Computed values

[r2SCAN meta-GGA] La2NiPd [Amm2], no spin: bulk modulus K = 65 GPa
[r2SCAN, of the electrons alone] Cs₂PdC₂ [P3̄m1]: n = 2.192, n_max − n_min = 0.715
[GFN1-xTB (tight binding)] Ga2AlP3 [P3m1]: average volume per atom = 22.1 Å³ per atom
[PET-MAD-S 1.6+D3(BJ) (machine-learned potential)] beta-lithium nitride [P6₃/mmc], uniaxial [11̄00] strain of -3%: strain energy = 3.883 meV/atom, uniaxial stress (+ tensile, − compressive) = -5.393 GPa
[r2SCAN meta-GGA] Tl₃AsTe₃ [R3m]: ρ_calc = 7.22 g cm⁻³, cohesive energy Ec = 2.52 eV per atom
[r2SCAN meta-GGA] Sc₂InC MAX phase: solar absorptance of a flat surface = 48 %, negative of the ratio of the real to the imaginary part of the permittivity at 800 nm = 0.00, optical reflectivity at a wavelength of 800 nm = 50 %, daylight transmittance at a film thickness of 10 nm = 38 %, difference in reflectivity between polarization directions at a wavelength of 800 nm = 21 points, principal plasma energy ratio ħω_p,mid/ħω_p,max = 1
[DFT-LDA] ScGa₂InN₄ [Cmmm] (remark: doubtful: it includes the strain energy of another functional's geometry): ΔHf = -0.67 eV per atom
[HSE06 hybrid DFT] Rb₂AgVS₄ [Fddd]: calculated VBM–CBM gap = 2.36 eV
[PET-OMat-S (machine-learned potential)] RhCuTi₂ [P4/mmm]: lowest zone-center optical phonon frequency (negative if imaginary) = 103.9 1/cm
[r2SCAN meta-GGA] Gd2Ti2O7 [Fd-3m]: average volume per atom = 12.0 Å³ per atom
[r2SCAN meta-GGA] KCu₂Si [R3̄m]: ρ_calc = 3.73 g cm⁻³, energy relative to the most stable decomposition products = 3 meV/atom, cohesive energy Ec = 3.41 eV per atom, N(EF) = 0.44 per eV per atom
[r2SCAN meta-GGA] LiLuGeO4 [Imma]: magnetic moment = 0.00 μ_B/atom
[r2SCAN+U+rVV10] Cu₂CoI₄ [I4̄2m]: calculated VBM–CBM gap = 1.35 eV
[HSE06 hybrid DFT] KTaN₂ [P2₁2₁2₁]: calculated VBM–CBM gap = 3.46 eV; vs measured: KTaN2 (Pbca): band gap 2.5 eV (powder, diffuse reflectance)
[GGA-PBEsol] rocksalt calcium sulphide [Fm3̄m], biaxial ε∥ = -1.5%, (001) plane: average volume per atom = 21.8 Å³ per atom; vs measured: unstrained CaS (Fm-3m): volume 23.03 Å³/atom (diffraction)
[GGA-PBE] rocksalt magnesium sulphide [Fm3̄m]: arithmetic mean of the Voigt and Reuss shear moduli = 52.01 GPa, VRH Young's modulus = 126.5 GPa, C11 = 139.7 GPa, C12 = 41.49 GPa, C44 = 54.03 GPa
[HSE06 hybrid DFT] ZnWN₂ [P6₃/mmc]: calculated VBM–CBM gap = 0.00 eV
[GGA-PBE] K₂Ti₃Se₆ [P3̄1m]: ρ_calc = 4.08 g cm⁻³, cohesive energy Ec = 4.25 eV per atom, N(EF) = 0.58 per eV per atom
[r2SCAN meta-GGA] LiTaO₃ (lithium tantalate) [Pnna]: magnetic moment = 0.00 μ_B/atom
[PBEsol, fully quasi-harmonic] ZrRuSb [F-43m]: mean linear thermal expansion coefficient at 300 K (full QHA, PBEsol) = 8.3 ppm/K
[r2SCAN+U] Tl₂FeO₅ [C2/c]: ΔHf = -0.96 eV per atom
[PET-OMat-S (machine-learned potential)] Mo3Ni [Pm-3m]: bulk modulus K = 219 GPa
[rev-vdW-DF2] monoclinic WO2 [P21/c]: ΔHf = -2.08 eV per atom; vs measured: formation enthalpy -590 kJ/mol (monoclinic)
[r2SCAN meta-GGA] InGa₅ [I4̄m2]: calculated VBM–CBM gap = 0.00 eV